Computed values

According to HSE06, L12 TaRh₃ (under uniaxial strain of -3.6% in the [110] direction) has a lowest optical phonon frequency at Γ (imaginary shown as negative) of 122.5 cm⁻¹.
According to r²SCAN, Au₈In₂Sn (space group Immm, orthorhombic) has an avg. Bader vol. (Au) of 20.3 Å³, an avg. Bader vol. (In) of 17.6 Å³ and an avg. Bader vol. (Sn) of 17.3 Å³.
According to evGW0@r2SCAN, CaAl₂As₂ (space group P6₃/mmc, hexagonal) has a computed minimum vertical band gap of 2.143 eV.
At the r2SCAN+rVV10 level, Bi4SeS5 (space group C2/m) shows an atomic volume of 28.2 Å3/atom.
At the r2SCAN+rVV10 with HSE06 band edges level, interstitial Mg in SrMg2Bi2 (space group P-3m1) (remark: further charges may be stable) shows a double donor level (+2/+1) above Ev of 0.45 eV, a double donor level (+2/+1) below Ec of 0.68 eV, a donor level (+1/0) above Ev of 0.74 eV and a donor ionization energy (+1/0) of 0.39 eV.
According to r²SCAN, Ti₄Cr₂C₃P₃ (space group C2/c, monoclinic) has a worst-axis ρ0λ of 49.6 ×10⁻¹⁶ Ω m².
At the LDA level, BaAgSnSb (space group Cmcm, orthorhombic) (remark: doubtful: it includes the strain energy of another functional's geometry) shows a heat of formation of -0.57 eV atom⁻¹.
At the r²SCAN level, ordered Zr₀.₂₅Ti₀.₇₅Sb (space group R3, rhombohedral) shows a shear modulus G of 57.3 GPa, a Young's modulus (Y) of 146 GPa, a ν of 0.28, a theoretical density of 7.31 g/cm³, a bulk modulus (K) of 109 GPa and a Ranganathan–Ostoja-Starzewski anisotropy index of 0.21.
According to r²SCAN, BaMg₃GeN₄ (space group Cm, monoclinic) (remark: signs depend on the cell's orientation) has a linear electrooptic coefficient r31 (ionic term) of -1.92 pm/V, a linear electrooptic coefficient r62 (ionic term) of 1.67 pm/V, a linear electrooptic coefficient r53 (ionic term) of -1.22 pm/V, a linear electrooptic coefficient r51 (ionic term) of 0.40 pm/V, a linear electrooptic coefficient r21 (ionic term) of 0.31 pm/V and a linear electrooptic coefficient r13 (ionic term) of -0.22 pm/V.
At the r²SCAN level, RhPdCu (space group P4/nmm, tetragonal) shows an electric field gradient (EFG) Vzz at rhodium nuclei of -1.72 ×10²¹ V/m², a Rh quadrupolar asymmetry parameter ηQ of 0.00, an electric field gradient (EFG) Vzz at palladium nuclei of -1.26 ×10²¹ V/m², a Pd quadrupolar asymmetry parameter ηQ of 0.00, a magnitude of the Pd quadrupole coupling constant of 20.1 MHz and a position of the highest-frequency peak in the palladium NQR spectrum of 6.03 MHz.
At the MS-B86bl level, WNiGa (space group P6̄2m, hexagonal) (remark: doubtful: it includes the strain energy of another functional's geometry) shows a heat of formation of 0.07 eV atom⁻¹.
According to r2SCAN+rVV10, La₂As (space group I4/mmm, tetragonal) (remark: metallic, and in good metals electrons carry most of the heat) has a Pugh's ratio B/G of 1.61, a compressional wave velocity of 4.09 km/s, a transverse sound velocity of 2.38 km/s, an average sound velocity of 2.64 km/s, a characteristic Debye temperature Θ of 257 K and an amorphous limit of the lattice thermal conductivity of 0.53 W/mK.
According to r2SCAN+rVV10, Ag₂MnSnTe₄ (space group I4̄2m, tetragonal) has a magnitude of ms(Mn) with SOC of 4.35 μ_B.
According to r2SCAN+rVV10, holmium bromide (space group C2/m, monoclinic) has a shortest Ho–Br bond length of 2.77 Å.
At the r2SCAN+U level, YFeCrO5 (space group P21/c) shows a m(Fe) of 3.82 μ_B and a m(Cr) of -1.62 μ_B.
According to r2SCAN+rVV10, manganese phosphorus triselenide (space group R3̄, rhombohedral) has a shear modulus G of 18.0 GPa, a Young's modulus (Y) of 44.8 GPa, a ν of 0.25, a theoretical density of 4.58 g/cm³, a bulk modulus (K) of 24.1 GPa and a Ranganathan–Ostoja-Starzewski anisotropy index of 3.1. In the lab, it shows a bulk modulus of 35 GPa (powder, high-pressure XRD equation of state).
According to r²SCAN, CsCuCdSe₂ (space group Cmme, orthorhombic) has a hole effective mass (harmonic mean over directions) of 1.227 m_e, an isotropic shear modulus μ (Hill approximation) of 9.27 GPa, a Hill Young's modulus EH of 24.15 GPa, a ν_VRH of 0.302, a longitudinal sound velocity vl (polycrystalline) of 2.518 km/s and a transverse wave speed cT in a polycrystalline solid of 1.341 km/s.
At the r²SCAN level, Na2S4O6·2H2O (space group C2) shows an elastic stiffness constant C44 of 9.0 GPa, an elastic stiffness constant C55 of 13.6 GPa, an elastic stiffness constant C66 of 7.7 GPa, an elastic stiffness constant C15 of -11.9 GPa, an elastic stiffness constant C25 of -1.1 GPa and an elastic stiffness constant C35 of -7.5 GPa.
According to r²SCAN, Ba₆SrIn₂ (space group C2/m, monoclinic) has a shortest Ba–In bond length of 3.56 Å and a shortest Sr–In bond length of 3.66 Å.
At the mBEEF level, Ba₃MgO₄ (space group Pmmm, orthorhombic) shows a hole effective mass (harmonic mean over directions) of 0.896 m_e.
At the r2SCAN+U level, NiPtSbO₆ (space group P4₂nm, tetragonal) shows an atomic volume of 10.9 Å3/atom.
According to HSE06 + SOC, electrons in rock-salt RbCl (space group Fm-3m) has a S (600 K, doping 1e+18 cm⁻³) of -473 μV/K, a S (600 K, doping 1e+19 cm⁻³) of -279 μV/K and a S (600 K, doping 1e+20 cm⁻³) of -110 μV/K.
According to HSE06, ordered Mg₀.₄Zn₀.₆S (space group I4̄m2, tetragonal) (at the lattice parameters of Mg₂Zn₃Se₅) has a computed minimum vertical band gap of 3.027 eV.
At the HSE06 + SOC level, an InₓAl₁₋ₓSb (x = 0.375)/InₓAl₁₋ₓSb (x = 0.25) heterostructure on InAs₀.₅₆₂₅Sb₀.₄₃₇₅(001) shows a CBM of the second layer relative to the first layer of 0.096 eV, a VBM of the first layer relative to the second layer of 0.058 eV, a computed Eg(first layer) of 1.237 eV and a computed Eg(second layer) of 1.391 eV.
At the r2SCAN with HSE06 band edges level, N_O in Cu₂ScInO₄ (space group P3̄m1, trigonal) (Wyckoff position 2d (1/3, 2/3, 0.41), most favorable growth conditions for the defect) (remark: further charges may be stable) shows a defect formation energy of the 0 charge state for EF at the valence band edge of 3.76 eV and a defect formation energy of the -1 charge state for EF at the valence band edge of 4.38 eV.
At the optB88-vdW level, Cl_S in Pb₃SSeTe (space group C2/m, monoclinic) (1 of 6 replaced) (remark: doubtful: it includes the strain energy of another functional's geometry) shows a substitution energy of -0.42 eV.
According to r2SCAN + SOC, Sr₃V(BO₃)₃ (space group R3̄, rhombohedral) has a spin contribution to the magnetization of 0.12 T.
According to r²SCAN, Lu₃TlC (space group Pm3̄m, cubic) has a plasma frequency ωp of 0.97 eV, a Fermi velocity vF (rms) of 3.80 ×10⁵ m/s and a product of electrical resistivity ρ and carrier mean free path λ of 207 ×10⁻¹⁶ Ω m².
At the r2SCAN with HSE06 band edges level, Zr_Ho in CsK₂Ho(PO₄)₂ (space group P3̄m1, trigonal) (remark: 4f levels left out) shows a donor level (+1/0) above Ev of 5.10 eV, a donor ionization energy (+1/0) of 1.70 eV and an acceptor ionization energy (0/-1) of 6.28 eV.
According to PBEsol, Ca₂PbBr₆ (space group P3̄1m, trigonal) has a lowest optical phonon frequency at Γ (imaginary shown as negative) of 24.43 cm⁻¹.
At the HISS level, Na₂GeBr₂Cl₂ (space group Cmmm, orthorhombic) shows an atomic volume of 27.3 Å3/atom.
According to r2SCAN with HSE06 band edges, C on O's site in beta-La2WO6 (space group P212121) (site 4a at 0.17 0.3 0.25) (remark: further charges may be stable) has a transition level (+4/-2) above Ev of 2.97 eV and a transition level (+4/-2) below Ec of 1.78 eV.